Computed values

Calculations on gadolinium stannate (Gd₂Sn₂O₇) (#227) with r2SCAN yield a C_V,m at 50 K of 36 J/(mol K), a C_V,m at 100 K of 94 J/(mol K), a C_V,m at 200 K of 174 J/(mol K), a C_V,m at 298 K of 214 J/(mol K), a C_V,m at 600 K of 256 J/(mol K) and a C_V,m at 1000 K of 267 J/(mol K). When it is measured, the heat capacity is 214.4 J/(mol K) (powder, 298.15 K, adiabatic calorimetry).

Calculations on BaPdInSi₂ (#107) with r2SCAN yield an E_above_hull of 116 meV atom⁻¹, a cohesive energy per atom of 4.04 eV per atom, an electronic DOS g(E_F) of 0.29 per eV per atom, a bare Sommerfeld coefficient of 3.40 mJ/(mol K²) and a ρ of 6.12 g/cc.

Calculations on Th₂RuIr₃Si₄ (#115) with r2SCAN yield an E_above_hull of 0.0 meV atom⁻¹, a cohesive energy per atom of 6.95 eV per atom, an electronic DOS g(E_F) of 0.42 per eV per atom, a bare Sommerfeld coefficient of 9.8 mJ/(mol K²), a ρ of 12.02 g/cc and a formation energy with SOC of -1.128 eV per atom.

Calculations on β-Cu2V2O7 (C2/c) with r²SCAN, quasi-harmonic to first order, at constant pressure, with the electrons' part, if any yield a heat capacity at constant pressure at 300 K (r2SCAN) of 204 J/(mol K).

Calculations on RuVO₃ (#148) with PBEsol+DMFT yield a Sommerfeld parameter γ of 21.005 mJ/(mol K²).

Calculations on a-Zr₆₇W₃₃ (at.%) with r2SCAN (remark: a learned potential made the glass; some cells are partly ordered) yield a lattice vibrational entropy at 300 K of 4.71 k_B per atom and an E_ZPE of 24.6 meV atom⁻¹.

Calculations on RuPdGa₂ (#225) with r2SCAN yield an E_above_hull of 82 meV atom⁻¹, a cohesive energy per atom of 4.47 eV per atom, an electronic DOS g(E_F) of 0.41 per eV per atom, a bare Sommerfeld coefficient of 3.84 mJ/(mol K²) and a ρ of 10.38 g/cc.

With PET-OMAD-S (machine-learned potential), we obtain for BaNbNO₂ (#99) a lowest ω_opt(Γ) (< 0 if imaginary) of 129.5 cm^-1, a mean linear expansion coefficient α at 300 K of 9.580 ×10⁻⁶ K⁻¹, a Gruneisen gamma at 300 K of 1.205, a heat capacity at constant pressure (300 K) of 102.30 J/(mol K) and an absolute entropy at 298.15 K of 116.50 J/(mol K).

With r2SCAN, we obtain for AgZnCr₄Se₈ (#216) a C_V,m at 50 K of 99 J/(mol K), a C_V,m at 100 K of 221 J/(mol K), a C_V,m at 200 K of 307 J/(mol K), a C_V,m at 298 K of 329 J/(mol K), a C_V,m at 600 K of 344 J/(mol K) and a C_V,m at 1000 K of 347 J/(mol K).

Calculations on NbRhPt₃ (#63) with r2SCAN yield an E_above_hull of 5 meV atom⁻¹, a cohesive energy per atom of 6.37 eV per atom, an electronic DOS g(E_F) of 0.82 per eV per atom, a bare Sommerfeld coefficient of 9.70 mJ/(mol K²), a ρ of 16.99 g/cc and a formation energy with SOC of -0.577 eV per atom.

With PBEsol+DMFT, we obtain for YPt2Ni3 (P6/mmm) a Sommerfeld parameter γ of 30.132 mJ/(mol K²).

With PBEsol+DMFT, we obtain for marcasite-type ruthenium dinitride (RuN2) a Sommerfeld parameter γ of 3.879 mJ/(mol K²).

With PBEsol+DMFT, we obtain for MnIr₄Al₅ (#123) (using the MnCo₄Al₅ cell parameters) a Sommerfeld parameter γ of 21.15 mJ/(mol K²).

With r²SCAN+rVV10, we obtain for a-(ZrO₂)₀.₆₆(TiO₂)₀.₀₈₂(Nb₂O₅)₀.₀₃₁(TeO₂)₀.₂₂₇ (remark: a learned potential made the glass) a lattice vibrational entropy at 300 K of 2.36 k_B per atom and an E_ZPE of 67.9 meV atom⁻¹.

Calculations on Sr2MgIn2 (C2/m) with r2SCAN yield an E_above_hull of 28 meV atom⁻¹, a cohesive energy per atom of 2.47 eV per atom, an electronic DOS g(E_F) of 0.81 per eV per atom, a bare Sommerfeld coefficient of 9.60 mJ/(mol K²) and a ρ of 4.32 g/cc.

Calculations on BaLaAl (Imm2) with r2SCAN yield an E_above_hull of 86 meV atom⁻¹, a cohesive energy per atom of 3.41 eV per atom, an electronic DOS g(E_F) of 0.70 per eV per atom, a bare Sommerfeld coefficient of 4.98 mJ/(mol K²) and a ρ of 4.19 g/cc.

With r2SCAN, we obtain for ZrPd₆Pt (#123) an E_above_hull of 61 meV atom⁻¹, a cohesive energy per atom of 4.95 eV per atom, an electronic DOS g(E_F) of 0.79 per eV per atom, a bare Sommerfeld coefficient of 14.80 mJ/(mol K²), a ρ of 12.37 g/cc and a formation energy with SOC of -0.455 eV per atom.

Calculations on Sm₃Sb₅O₁₂ (#217) with r2SCAN yield a S_vib(50 K) of 46 J/(mol K), a S_vib(100 K) of 146 J/(mol K), a S_vib(200 K) of 334 J/(mol K), a S_vib(298 K) of 484 J/(mol K), a S_vib(600 K) of 794 J/(mol K) and a S_vib(1000 K) of 1038 J/(mol K).

With PBEsol, we obtain for ZrPtSi (#62) a lowest ω_opt(Γ) (< 0 if imaginary) of 80.65 cm^-1, a mean linear expansion coefficient α at 300 K of 7.507 ×10⁻⁶ K⁻¹, a Gruneisen gamma at 300 K of 1.938, a heat capacity at constant pressure (300 K) of 68.40 J/(mol K) and an absolute entropy at 298.15 K of 86.79 J/(mol K).

Calculations on antiperovskite Nd3InN (Pm-3m) with r2SCAN yield a C_V,m at 50 K of 54.5 J/(mol K), a C_V,m at 100 K of 87.5 J/(mol K), a C_V,m at 200 K of 110.0 J/(mol K), a C_V,m at 298 K of 117.0 J/(mol K), a C_V,m at 600 K of 122.5 J/(mol K) and a C_V,m at 1000 K of 124.0 J/(mol K).

Calculations on Zr₃Pd₄Bi₄ (#6) with r2SCAN yield an E_above_hull of 110 meV atom⁻¹, a cohesive energy per atom of 4.36 eV per atom, an electronic DOS g(E_F) of 0.30 per eV per atom, a bare Sommerfeld coefficient of 7.9 mJ/(mol K²), a ρ of 10.21 g/cc and a formation energy with SOC of -0.449 eV per atom.

Calculations on CdInSbSe (#160) with PBEsol yield a lowest ω_opt(Γ) (< 0 if imaginary) of 32.41 cm^-1, a mean linear expansion coefficient α at 300 K of 6.386 ×10⁻⁶ K⁻¹, a Gruneisen gamma at 300 K of 0.686, a heat capacity at constant pressure (300 K) of 97.00 J/(mol K) and an absolute entropy at 298.15 K of 175.60 J/(mol K).

With r²SCAN+rVV10, we obtain for a-(SnO₂)₀.₇₆(ZnO)₀.₂₄ (remark: a learned potential made the glass) a lattice vibrational entropy at 300 K of 2.45 k_B per atom and an E_ZPE of 66.7 meV atom⁻¹.

Calculations on Nd₃SbO₇ (#63) with r2SCAN yield a C_V,m at 50 K of 42 J/(mol K), a C_V,m at 100 K of 99 J/(mol K), a C_V,m at 200 K of 179 J/(mol K), a C_V,m at 298 K of 219 J/(mol K), a C_V,m at 600 K of 257 J/(mol K) and a C_V,m at 1000 K of 268 J/(mol K).

With r²SCAN+rVV10, we obtain for BiSe2 (C2/m) a C_V,m at 50 K of 38.1 J/(mol K), a C_V,m at 100 K of 59.7 J/(mol K), a C_V,m at 200 K of 70.2 J/(mol K), a C_V,m at 298 K of 72.6 J/(mol K), a C_V,m at 600 K of 74.4 J/(mol K) and a C_V,m at 1000 K of 74.7 J/(mol K).

Calculations on Mg₅Ag (#155) with r2SCAN yield an E_above_hull of 37 meV atom⁻¹, a cohesive energy per atom of 1.96 eV per atom, an electronic DOS g(E_F) of 0.26 per eV per atom, a bare Sommerfeld coefficient of 3.72 mJ/(mol K²) and a ρ of 3.07 g/cc.

With r2SCAN, we obtain for YAgGe₂ (#123) an E_above_hull of 166 meV atom⁻¹, a cohesive energy per atom of 4.06 eV per atom, an electronic DOS g(E_F) of 0.39 per eV per atom, a bare Sommerfeld coefficient of 3.68 mJ/(mol K²) and a ρ of 7.17 g/cc.

With r²SCAN+rVV10, we obtain for Rb₂AgCu₂Cl₆ (#12) an E_above_hull of 38 meV atom⁻¹, a cohesive energy per atom of 3.19 eV per atom, an electronic DOS g(E_F) of 0.33 per eV per atom, a bare Sommerfeld coefficient of 8.5 mJ/(mol K²) and a ρ of 3.57 g/cc.

With a learned potential, quasi-harmonic to first order, at constant pressure, without any electrons' part, on a structure that the potential relaxed and DFT didn't, we obtain for MgAs₄ (#14) a constant-pressure heat capacity at 300 K from a machine-learning potential of 117.0 J/(mol K).

With r2SCAN, we obtain for LiFeP (#129) an E_above_hull of 0.0 meV atom⁻¹, a cohesive energy per atom of 3.81 eV per atom, an electronic DOS g(E_F) of 0.11 per eV per atom, a bare Sommerfeld coefficient of 0.78 mJ/(mol K²) and a ρ of 3.71 g/cc. Experiment gives LiFeP (P4/nmm) a Sommerfeld coefficient of 16.08 mJ/(mol K²) (at low temperatures, from the heat capacity above Tc, on a polycrystal).

Calculations on CoV (Pm-3m) with PBEsol+DMFT yield a Sommerfeld parameter γ of 28.90 mJ/(mol K²).

Calculations on langasite-type Sr₃Fe₃NbSi₂O₁₄ with r²SCAN+U yield an equilibrium volume at 300 K of 13.53 A^3/atom, a mass density at 300 K of 4.29 g/cc, a bulk modulus K_0 in the static approximation of 96 GPa, a bulk modulus B at 0 K of 94 GPa, a bulk modulus B at 300 K of 93 GPa and an isobaric heat capacity at 300 K of 426 J/(mol K).